Calculated properties

AgAl (P2/m)
functional: WC
computed band-gap energy: 0.00 eV

K3Mg2F7 (I4/mmm)
functional: DFT (r2SCAN)
calculated density: 2.99 g/cm3
ΔE vs. competing phases: 0 meV/atom
cohesive energy per atom: 4.48 eV per atom

NaCrTe2 (P-3m1)
functional: r2SCAN+rVV10
CBM effective mass: 0.91 m_0

Rb2ScTiCl6 (P-3m1)
functional: r2SCAN+U
site magnetic moment (max.): 1.77 Bohr magnetons
volume magnetization μ0M: 0.00 T
FM stabilisation energy against the most favourable competing order: -2 meV per magnetic atom

BaSn (Cmcm)
functional: DFT (LDA)
mean atomic volume: 36.9 Å3/atom
experiment: volume 38.53 Å³/atom (diffraction)

ReP2 (P63/mmc)
functional: DFT-PBEsol
D(E) averaged from about 0.2 eV below to about 0.2 eV above EF: 0.450 states/eV per atom

CsPdSn4 (I4/mcm)
functional: DFT (r2SCAN)
mean atomic volume: 33.2 Å3/atom

Li3Ge (Fm-3m)
functional: anisotropic Eliashberg theory in PBEsol
Tc obtained by solving the anisotropic Eliashberg equations: 0.7 K

ordered In0.75Ga0.25P0.5As0.5 (Pm)
functional: DFT-PBEsol
K0: 62 GPa

δ-TiN
functional: DFT-PBE
mean atomic volume: 9.6 Å3/atom
experiment: volume 9.51 Å³/atom (diffraction)

Li5CuO3 (Cccm)
functional: DFT (r2SCAN)
mean atomic volume: 8.8 Å3/atom

SbF3 (R-3)
functional: r2SCAN+rVV10
formation energy from the elements: -2.48 eV per atom
experiment: SbF3 (orthorhombic, Ama2): formation enthalpy -915.5 kJ/mol (298 K)

CsAu(IO3)4 (P1)
functional: DFT (r2SCAN)
mean atomic volume: 18.0 Å3/atom
experiment: CsAu(IO3)4 (C2): volume 17.16 Å³/atom (293 K, diffraction)

antifluorite K2Te
functional: DFT-PBEsol
lowest zone-center optical phonon frequency (negative if imaginary): 107.1 1/cm
mean electronic dielectric constant ε∞: 3.546
zero-frequency electronic refractive index (directional average): 1.883
linear birefringence (e-ray index minus o-ray index): 0.000

BiCuF6 (P1)
functional: DFT (r2SCAN)
formation energy from the elements: -2.09 eV per atom

CsCuCl2 (P3221)
functional: hybrid DFT (HSE06)
computed band-gap energy: 3.46 eV